DFT results

## CdPbTe2 (R-3m)
r2SCAN results
minimum optical phonon frequency ω_min at the Γ point (imaginary modes negative): 36.53 1/cm
isotropically averaged linear thermal expansion coefficient (TEC) at room temperature: 24.29 ppm/°C
in-plane (⊥ c) coefficient of linear thermal expansion at room temperature: 22.73 ppm/°C
c-axis coefficient of thermal expansion (CTE) at room temperature: 27.40 ppm/°C
average Grüneisen parameter at room temperature: 2.642
heat capacity at constant pressure (300 K): 104.40 J/(mol K)

## MgZrAuAg (F-43m)
r2SCAN results
minimum optical phonon frequency ω_min at the Γ point (imaginary modes negative): 82.11 1/cm
isotropically averaged linear thermal expansion coefficient (TEC) at room temperature: 12.04 ppm/°C
average Grüneisen parameter at room temperature: 1.935
heat capacity at constant pressure (300 K): 98.72 J/(mol K)
S_298.15: 162.96 J/(mol K)

## hcp barium (Ba) (P63/mmc), relaxed from hcp
PBEsol results
minimum optical phonon frequency ω_min at the Γ point (imaginary modes negative): 27.87 1/cm
isotropically averaged linear thermal expansion coefficient (TEC) at room temperature: 17.25 ppm/°C
in-plane (⊥ c) coefficient of linear thermal expansion at room temperature: 16.70 ppm/°C
c-axis coefficient of thermal expansion (CTE) at room temperature: 18.34 ppm/°C
average Grüneisen parameter at room temperature: 0.588
heat capacity at constant pressure (300 K): 26.18 J/(mol K)
measured: heat capacity = 26.4 J/(mol K) (II, 298 K); Ba (Im-3m): linear thermal expansion coefficient = 18 10⁻⁶/K (273 to 373 K), linear thermal expansion coefficient = 19.9 10⁻⁶/K, linear thermal expansion coefficient = 20.6 10⁻⁶/K (298 K, CRC Handbook value), Grüneisen parameter = 0.9 (298 K, approximate)

## hexagonal ordered Ge0.25Si0.75 (P-6m2)
PET-OMAD-S (machine-learned potential) results
minimum optical phonon frequency ω_min at the Γ point (imaginary modes negative): 58.79 1/cm
isotropically averaged linear thermal expansion coefficient (TEC) at room temperature: 1.759 ppm/°C
in-plane (⊥ c) coefficient of linear thermal expansion at room temperature: 4.497 ppm/°C
c-axis coefficient of thermal expansion (CTE) at room temperature: -3.718 ppm/°C
average Grüneisen parameter at room temperature: 0.258
heat capacity at constant pressure (300 K): 20.90 J/(mol K)

## Mg3CaO4 (Pmmm)
PET-OMAD-S (machine-learned potential) results
minimum optical phonon frequency ω_min at the Γ point (imaginary modes negative): 161.8 1/cm
isotropically averaged linear thermal expansion coefficient (TEC) at room temperature: 12.99 ppm/°C
average Grüneisen parameter at room temperature: 1.750
heat capacity at constant pressure (300 K): 160.64 J/(mol K)
S_298.15: 134.16 J/(mol K)

## ZrTe (P-6m2)
PET-OMAD-S (machine-learned potential) results
minimum optical phonon frequency ω_min at the Γ point (imaginary modes negative): 209.2 1/cm
isotropically averaged linear thermal expansion coefficient (TEC) at room temperature: 9.069 ppm/°C
average Grüneisen parameter at room temperature: 1.552
heat capacity at constant pressure (300 K): 48.14 J/(mol K)
S_298.15: 69.38 J/(mol K)

## orthorhombic SnGeSi4 (Imm2)
r2SCAN results
minimum optical phonon frequency ω_min at the Γ point (imaginary modes negative): 82.47 1/cm
isotropically averaged linear thermal expansion coefficient (TEC) at room temperature: 3.539 ppm/°C
average Grüneisen parameter at room temperature: 0.549
heat capacity at constant pressure (300 K): 127.56 J/(mol K)
S_298.15: 149.16 J/(mol K)

## CrVO4-type thallium(III) phosphate (TlPO4)
r2SCAN results
minimum optical phonon frequency ω_min at the Γ point (imaginary modes negative): 41.75 1/cm
isotropically averaged linear thermal expansion coefficient (TEC) at room temperature: 5.327 ppm/°C
average Grüneisen parameter at room temperature: 0.517
heat capacity at constant pressure (300 K): 103.08 J/(mol K)
S_298.15: 119.94 J/(mol K)